First-principles data

HfVIr [Imma] was studied in r²SCAN, where its density equals 14.48 g/cm^3, its ΔE vs. competing phases equals -8 meV per atom, its atomisation energy per atom equals 6.83 eV/atom and its DOS at E_F equals 0.58 per eV per atom.
MgHg2Se2S [Cmc2_1] was studied in r2SCAN+rVV10, where its average on-site harmonic force constant for magnesium equals 103 N/m, its average on-site harmonic force constant for mercury equals 69 N/m, its average on-site harmonic force constant for selenium equals 112 N/m and its average on-site harmonic force constant for sulfur equals 118 N/m.
Within r²SCAN, HoNiGa [Pnma] is found to have an imaginary part of the interband dielectric function at 3 eV of 12 and an imaginary part of the interband dielectric function at 5 eV of 7.3.
La4BiSbTe2 [P2/m] was studied in r2SCAN+rVV10, where its 5d-projected local density of states at the Fermi level per eV per lanthanum atom equals 0.66, its 4f-projected local density of states at the Fermi level per eV per lanthanum atom equals 0.13, its 6s-projected local density of states at the Fermi level per eV per bismuth atom equals 0.002, its 6p-projected local density of states at the Fermi level per eV per bismuth atom equals 0.094, its 5s-projected local density of states at the Fermi level per eV per antimony atom equals 0.002 and its 5p-projected local density of states at the Fermi level per eV per antimony atom equals 0.078.
Within r²SCAN, Ca2NiZn7 [P-4m2] is found to have a Drude plasma energy ħΩ_p of 5.78 eV, a Fermi velocity v_F (rms) of 7.17 ×10⁵ m/s, a ρ_0 × λ of 11.3 ×10⁻¹⁶ Ω m², an ω_p,min of 3.66 eV, a max. plasma freq. of 6.59 eV and an electrical resistivity times electron mean free path (ρ·λ) for transport along the best axis of 8.91 ×10⁻¹⁶ Ω m².
Bi2Fe4O9 [Pbam] (geometry optimized at the r²SCAN+U level) was studied in r2SCAN0, where its computed energy band gap equals 5.0 eV. Experiment gives it a band gap of 2.1 eV (approximate value).
Sr2NiZn6 [P-3m1] was studied in r²SCAN, where its absorption cross section per unit volume of a small sphere in water from 400 to 700 nm equals 17 μm²/μm³ and its absorption cross section per unit volume of a small sphere in water from 700 to 1350 nm equals 4.0 μm²/μm³.
Within PBEsol, SrZnCdF6 [P312] is found to have a min. optical phonon freq. at Γ (imag. as negative) of 62.18 cm⁻¹, a ⟨ε_∞⟩ of 2.350 and a directionally averaged long-wavelength refractive index of 1.533.
Within r2SCAN with HSE06 band edges, the Mo self-interstitial (Mo(i)) in Sc6MoO12 [R-3] (remark: further charges may be stable) is found to have a (6+/5+) charge transition level above the VBM of 1.99 eV, a (6+/5+) charge transition level below the CBM of 1.81 eV, a (5+/4+) charge transition level above the VBM of 2.09 eV, a (5+/4+) charge transition level below the CBM of 1.71 eV, a (4+/3+) charge transition level above the VBM of 2.62 eV and a (4+/3+) charge transition level below the CBM of 1.18 eV.
Ba2UPuO6 [I4/m] was studied in HSE06, where its computed energy band gap equals 2.4 eV.
SmFeC2 [Amm2] was studied in r²SCAN, where its Sm 5d electron count per atom (filled states) equals 2.0, its band center ε_5d − E_F of occupied Sm states equals -3.33 eV, its Fe 3d electron count per atom (filled states) equals 6.6, its band center ε_3d − E_F of occupied Fe states equals -2.58 eV, its C 2p electron count per atom (filled states) equals 3.3 and its band center ε_2p − E_F of occupied C states equals -4.89 eV.
Within HSE06, BaNi2In8O15 [Cmc2_1] is found to have a computed energy band gap of 2.8 eV.
Within r²SCAN, Ti4GeSb7 [Pm] is found to have an electronic density of states N(E_F) with SO coupling of 0.36 per eV per atom.
N-type carriers in SrAu2SnS4 [I222] was studied in r2SCAN + SOC, where its maximum S²σ/τ at 300 K equals 2.7 ×10¹⁰ W/(m K² s), its maximum S²σ/τ at 600 K equals 6.6 ×10¹⁰ W/(m K² s) and its maximum S²σ/τ at 900 K equals 11 ×10¹⁰ W/(m K² s).
Ca4PtIn [C2/c] was studied in r²SCAN, where its absorption cross section per unit volume of a small sphere in water from 400 to 700 nm equals 40 μm²/μm³ and its absorption cross section per unit volume of a small sphere in water from 700 to 1350 nm equals 6.4 μm²/μm³.
Within r²SCAN, AlB2-type ZrB2 [P6/mmm] is found to have a sum of the 0 K compliance matrix elements S11 and S12 of 1.81 1/TPa, a S13 at 0 K of -0.49 1/TPa and a S33 at 0 K of 2.58 1/TPa.
Nb12PtZn3 [Pmmm] was studied in r²SCAN, where its N(E_F) equals 0.98 per eV per atom.
ZnIn3AsTe4 [P1] (P1 configuration, 44% heteroatomic pairs) was studied in GW (G₀W₀@r2SCAN), where its computed energy band gap equals 1.4 eV.
Within r2SCAN+rVV10, Ag2CdGeCl6 [R3] is found to have a cell volume per atom of 24 Å³ per atom.
Within HSE06, Li2BaSrSb2 [P-3m1] (on the lattice of Li2BaCaSb2) is found to have a computed lowest direct band-gap energy E_dir of 1.312 eV.
Within AFQMC on cohesion (with the RPA's size correction), SrSn3S4 [Pm] is found to have a cohesive energy from auxiliary-field quantum Monte Carlo of 3.98 eV/atom and a proportion of the cohesion energy arising from correlation effects of 46 %.
Within r2SCAN+rVV10, AgSb2TeS3 [R-3m] is found to have an electric field gradient (EFG) V_zz at silver nuclei of 12.9 ×10²¹ V/m², an EFG asymmetry parameter η at the Ag site of 0.00, an electric field gradient (EFG) V_zz at tellurium nuclei of 14.9 ×10²¹ V/m², an EFG asymmetry parameter η at the Te site of 0.00, an electric field gradient (EFG) V_zz at sulfur nuclei of 1.12 ×10²¹ V/m² and an EFG asymmetry parameter η at the S site of 0.65.
Within HSE06, strontium nickel tungstate (Sr2NiWO6) [I4/m] is found to have a computed energy band gap of 4.3 eV. As measured, it has an optical gap of 3.17 eV (from a Tauc plot for direct transitions, at room temperature, by diffuse reflectance, on a powder).
Within r²SCAN, C15 CaNi2 [Fd-3m] is found to have a N(E_F) of 0.74 per eV per atom.